r2SCAN predicts that Nb2O15Sr4Ti3 (R-3m) has a volume of 12.6 Å³/atom.
PET-OMat-S+D3(BJ) (machine-learned potential) gives RbMg4P2As (P4/mmm) (+3.6% uniaxial strain along [100]) a volume of 24.5 Å³/atom.
r2SCAN gives P2Sc3 (Pnma) (spin polarisation off) a volume of 19.0 Å³/atom.
r2SCAN gives FLi6O5P (F-43m) a volume of 10.2 Å³/atom.
PBEsol gives CoInMn2 (P4mm) (remark: doubtful) a volume of 13.1 Å³/atom.
r2SCAN predicts that DyZn (Pm-3m) has a volume of 22.2 Å³/atom.
r2SCAN gives Co9Ni3ScSn9Zr8 (P31m) a volume of 17.6 Å³/atom.
r2SCAN gives TiRhCu (C2/c) a volume of 13.8 Å³/atom.
r2SCAN predicts that AgAu5Ti2 (Cmmm) has a volume of 17.0 Å³/atom.
HSE06+D3(BJ) gives GaInTe3 (Cmc21) (uniaxially strained by +3% along [100]) a volume of 30.5 Å³/atom.
r2SCAN gives Co5MnS8 (F-43m) a volume of 15.5 Å³/atom.
PET-OMat-S (machine-learned potential) predicts that Li2ThAs2 (P-3m1) has a volume of 22.4 Å³/atom.
Experiment gives La4Ni3O10 (Cmce) a volume of 12.16 Å³/atom (diffraction). AM05 predicts that La4Ni3O10 (Cmce) has a volume of 11.7 Å³/atom.
r2SCAN+rVV10 predicts that Pb3U2Se8 (C2/m) has a volume of 31.1 Å³/atom.
r2SCAN predicts that HfMgPtZn (F-43m) (under 15 GPa) has a volume of 15.4 Å³/atom.
As measured, Cl2NbS2 (C2/m) has a volume of 21.75 Å³/atom (diffraction). r2SCAN+rVV10 predicts that Cl2NbS2 (C2/m) has a volume of 21.6 Å³/atom.